Calculated properties

r2SCAN+rVV10 gives Cs2GeS4 (C2/m) a mean Bader basin volume (Cs) of 38.2 Å³, a mean Bader basin volume (Ge) of 13.3 Å³ and a mean Bader basin volume (S) of 32.5 Å³.

DFT-PBEsol predicts that ordered GeSe0.5Te0.5 (P4/mmm, tetragonal) has a bulk modulus of 52 GPa. As measured, GeSe0.5Te0.5 (alloy, R3m) has a bulk modulus of 43 GPa (synchrotron powder XRD in a diamond anvil cell).

DFT-r2SCAN gives the (001) surface plane of CaCu4Si4Y (P4/mmm, tetragonal) (terminated by half a layer of Ca over Si) a work function of 2.82 eV.

DFT-r2SCAN predicts that C2CsN7O6 (P-1, triclinic) has an elastic constant (C11) of 11.7 GPa, an elastic constant (C12) of 6.3 GPa, an elastic constant (C13) of 6.4 GPa, an elastic constant (C22) of 17.6 GPa, an elastic constant (C23) of 3.0 GPa and an elastic constant (C33) of 22.0 GPa.

DFT-r2SCAN predicts that CuGa5Zr (P4/mmm, tetragonal) has an absorption of a small sphere in water (400 to 700 nm) of 12 μm²/μm³ and an absorption of a small sphere in water (700 to 1350 nm) of 3.4 μm²/μm³.

DFT-r2SCAN gives the (001) surface plane of TaW7 (P4/mmm, tetragonal) (terminated by TaW over 2 W) a work function of 3.99 eV.

DFT-r2SCAN gives a Te-on-S substitution (Te_S) (site 4 of 6) in ordered SnS1.5Se0.5 (P3m1, trigonal) (1 in every 18 substituted) a computed widest gap near the Fermi level of 0.990 eV and a computed gap between filled and empty levels of 0.990 eV.

DFT-r2SCAN gives La2LuSe3 (P-3m1, trigonal) a volume of 26.2 Å³/atom.

DFT-r2SCAN gives Zr5AlSb3 (P63/mcm) a mean Bader basin volume (Zr) of 16.8 Å³, a mean Bader basin volume (Al) of 19.4 Å³ and a mean Bader basin volume (Sb) of 29.2 Å³.

r2SCAN+rVV10 predicts that Pt2Tm (Fd-3m, cubic) has a lattice constant a of 7.555 Å. Measurements on it find a = 7.556 Å (diffraction).

DFT-r2SCAN predicts that barite-type barium tetrafluoroberyllate has an energy above hull of 0.0 meV/atom, a cohesive energy of 5.50 eV/atom and a density of 4.49 g/cm³.

HSE06 with spin–orbit coupling gives Hg2Te3Zn (Cc, monoclinic) a undoped Seebeck coefficient (300 K) of -509 μV/K, a undoped Seebeck coefficient (600 K) of -248 μV/K and a undoped Seebeck coefficient (900 K) of -165 μV/K.